According to PBE, A15 Nb3Sb (-3.6% uniaxial strain parallel to [001]) has an atomic volume of 18 Å^3/atom. Experimentally, unstrained Nb3Sb (Pm-3n) has a volume of 18.24 Å³/atom (diffraction).
According to PBEsol, rhombohedral rubidium sodium terbium chloride (RbNa2TbCl6) in #146 has an atomic volume of 28 Å^3/atom.